Calculations on BaIrPd2In4 (R-3m) with r²SCAN yield a bulk modulus of 69 GPa.
Calculations on MnTe (F-43m, No. 216) (+1.5% (111) biaxial strain) with PBEsol yield an orbital moment of the most magnetic element of 0.029 μB, an energy relative to the unstrained cell of 1.856 meV/atom and a mean in-plane stress, positive in tension of 0.799 GPa.
Calculations on ZnYKBr6 (P-31c, No. 163) with r2SCAN+rVV10 yield a hole mass (in the ab plane) of 4.0 m_e and a hole mass (along c) of 13 m_e.
With HSE06, we obtain for interstitial Al diffusion in zircon-type ZrSiO4 (charge state +3) (remark: this method missed its lab check) a migration barrier (along [0 0 1]) of 0.51 eV.
With HSE06, we obtain for V substituting for Nb in Ti2NbCo3 (C2/c) (1 in 4) a density of states within about 0.4 eV of the Fermi level of 0.329 states/eV per atom.
Calculations on SnAgTh (P63/mmc, No. 194) with r²SCAN yield an electrons per atom (filled shells, Th 6d) of 3.0, a band centre from the Fermi level (filled shells, Th 6d) of -2.27 eV, an electrons per atom (filled shells, Th 5f) of 0.4, a band centre from the Fermi level (filled shells, Th 5f) of -1.71 eV, an electrons per atom (filled shells, Ag 4d) of 9.7 and a band centre from the Fermi level (filled shells, Ag 4d) of -5.47 eV.
Calculations on Ga3InMg (P21/c, No. 14) with r²SCAN yield a volume of 20.7 Å³/atom.
Calculations on K2Cs2TeO5 (P42/mnm, No. 136) with r²SCAN yield a highest phonon frequency of 713 cm-1, a highest longitudinal phonon frequency at gamma of 712 cm-1, a mean phonon frequency of 252 cm-1, a Debye temperature of the mean phonon frequency of 484 K, a widest phonon gap of 117 cm-1 and a zero point energy of 46.9 meV/atom.
With r²SCAN, we obtain for a Lu2O3/GaN gate stack (remark: a learned potential made the glass) an insulator density of 9.266 g/cm³ and an insulator's optical permittivity of 3.665.
With PBEsol, we obtain for Zn5PbS6 (P3m1, No. 156) a volume of 21.1 Å³/atom.
Calculations on a vacant As site (Va_As) in CdSiAsP (Cc, No. 9) with DD-RSH-CAM yield a transition level above valence band (0/-1) of 0.76 eV and a transition level below conduction band (0/-1) of 1.08 eV.
Calculations on anti-anatase-type Mo2N(100) with a V(110) overlayer with r2SCAN+rVV10 (remark: this method failed its lab check) yield a work of separation of 4.90 J/m², a work of adhesion (at most twice the metal's surface energy) of 4.90 J/m² and a contact angle of 47 degrees.
Calculations on TiAlYO5 (Pbam, No. 55) (for T = 300 K) with r²SCAN yield a lattice thermal conductivity of 7.2 W/(m K), an isotopically pure lattice thermal conductivity of 7.2 W/(m K), a lattice thermal conductivity in 100 nm grains of 5.0 W/(m K), a lattice thermal diffusivity of 2.6 mm²/s, an isochoric heat capacity of 2.72 MJ/(m³ K) and a heat capacity weighted anharmonic linewidth percent of frequency of 1.6.
Calculations on a randomly mixed alloy of Mo0.238Nb0.762Si2 (P6222, No. 180) with r²SCAN yield a mean nearest neighbour distances (Mo–Si) of 2.67 Å and a mean nearest neighbour distances (Nb–Si) of 2.69 Å.
Calculations on MoTa3N4 (P-6m2, No. 187) with PET-OMAD-S (machine-learned potential) yield a lowest optical phonon at the zone centre (negative if imaginary) of 142.7 cm⁻¹.
With HSE06, we obtain for Ni3Co6NbTi2 (R3m, No. 160) a volume of 11.3 Å³/atom.
With r²SCAN, we obtain for ZnAu3Ti2 (P-3m1, No. 164) a field gradient Vzz (Zn) of 0.59 ×10²¹ V/m², a field gradient's asymmetry (Zn) of 0.00, a quadrupole coupling size (Zn) of 1.74 MHz and a highest NQR line (Zn) of 0.522 MHz.
With r²SCAN, we obtain for Bi2Ca3O6 (P21/c, No. 14) a formation energy of -2.24 eV/atom.
Calculations on Sc2BiBa4O6 (I4/mmm, No. 139) with r²SCAN yield a bulk modulus of 73 GPa.
With EAM (force field), we obtain for Ta (Im-3m, No. 229) a volume of 18.0 Å³/atom. Experiment gives it a volume of 18.06 Å³/atom (diffraction).
With rVV10, we obtain for C22H8NiO6S12 (P21/c) (at 3 GPa) (remark: doubtful: the cell isn't fully relaxed) a mean electron effective mass of 2.01 m_e.
Calculations on the Al3La9O2 (10-10) surface (P-3m1, No. 164) (terminated by half a plane of LaAl over 2 La) with r²SCAN yield a work function of 2.85 eV.
Calculations on a F-for-O substitution (F_O) in Al5Bi3O12 (Ia-3d, No. 230) (under the most favorable growth conditions for the defect) with r2SCAN with HSE06 band edges (remark: further charges may be stable) yield a formation energy with Fermi level at valence band top (charge +1) of -1.27 eV.
Calculations on LaMnGe (P4/nmm) with r²SCAN yield a density of 6.45 g/cm³ and a cohesive energy of 4.36 eV/atom.